{"formula": "β-TeO2", "sg": "Pbca", "lab value": "volume 15.36 Å³/atom (diffraction)", "xc": "rev-vdW-DF2", "volume [Å³/atom]": 15}
{"formula": "tetragonal Ge1 Ir1 Ta1", "sg": "P4/nmm", "xc": "r²SCAN", "volume [Å³/atom]": 19}
{"formula": "cubic Ag1 Li1 Mg1 Si1", "sg": "F4̄3m", "xc": "r2SCAN+rVV10", "volume [Å³/atom]": 16}
{"formula": "TaWTi", "sg": "Amm2", "xc": "HSE06", "volume [Å³/atom]": 17}
{"formula": "rhombohedral Cu2 Rh1 Sn4", "sg": "R3̄m", "xc": "r²SCAN", "volume [Å³/atom]": 20}
{"formula": "orthorhombic Au2 K1 P1 Se4", "sg": "I222", "case": "at 1.5 GPa", "xc": "HSE06", "volume [Å³/atom]": 27}
{"formula": "tetragonal Cu1 F8 Fr2", "sg": "I4/mmm", "xc": "r²SCAN", "volume [Å³/atom]": 18}
{"formula": "rhombohedral Ba1 Mn2 O8 P2", "sg": "R3̄", "xc": "r2SCAN+U", "volume [Å³/atom]": 13}
{"formula": "tetragonal Al3 Pt4 Zn1", "sg": "I4/mmm", "xc": "r²SCAN", "volume [Å³/atom]": 14}
{"formula": "tetradymite-type Sb₂SeTe₂", "case": "-1% biaxial strain in the (11-20) plane", "lab value": "unstrained Sb2SeTe2 (R-3m): volume 30.32 Å³/atom (302 K, diffraction)", "xc": "r2SCAN+D3(BJ)", "volume [Å³/atom]": 30}
{"formula": "PbSi4O9", "sg": "P-6c2", "xc": "r²SCAN", "volume [Å³/atom]": 12}
{"formula": "monoclinic Li2 N9 Na1", "sg": "C2/m", "xc": "r²SCAN", "volume [Å³/atom]": 12}
{"formula": "orthorhombic As1 Li2 S4 Sb1", "sg": "Imma", "xc": "r²SCAN", "volume [Å³/atom]": 19}
{"formula": "RbRa2IrO6", "sg": "P21/c", "xc": "r²SCAN", "volume [Å³/atom]": 18}
{"formula": "BaMg2Ag", "sg": "Cmcm", "xc": "r²SCAN", "volume [Å³/atom]": 29}
{"formula": "monoclinic Ni1 Pt1 Si4 Zr2", "sg": "Pm", "xc": "PBEsol", "volume [Å³/atom]": 16}
{"formula": "monoclinic As1 Ga1 In5 P1 Sb4", "sg": "Cm", "case": "+0.5% uniaxial strain along [100]", "xc": "PET-MAD-S 1.6 (machine-learned potential)", "volume [Å³/atom]": 31}
{"formula": "Sr2LaRuO6", "sg": "C2/m", "xc": "r²SCAN", "volume [Å³/atom]": 15}
{"formula": "MnPdAuIn", "sg": "F-43m", "xc": "r²SCAN", "volume [Å³/atom]": 17}
{"formula": "monoclinic Ag1 Sb1 Sn2 Te4", "sg": "P2/m", "xc": "r2SCAN+rVV10", "volume [Å³/atom]": 30}
{"formula": "BiSe2S3F", "sg": "P1", "xc": "HSE06+D3(BJ)", "volume [Å³/atom]": 23}
{"formula": "tetragonal Al2 Au2 La1", "sg": "P4/nmm", "xc": "r²SCAN", "volume [Å³/atom]": 21}
{"formula": "tetragonal Cu1 Ga1 La1 Rh1 Sn1", "sg": "P4/nmm", "xc": "r²SCAN", "volume [Å³/atom]": 20}
{"formula": "trigonal C2 Mo1 Ta2 W1", "sg": "P3m1", "xc": "rSCAN", "volume [Å³/atom]": 13}